Simulation summary

We ran r²SCAN+D3(BJ) on 2H-TaS2 (remark: doubtful: a label or description may not fit the structure that was computed) and found that its average volume per atom is 19.6 Å³/atom. In the lab, it shows a volume of 19.18 Å³/atom (diffraction).

We ran PBEsol on Ba3Sb2Si2 [Immm] and found that its average volume per atom is 33.0 Å³/atom.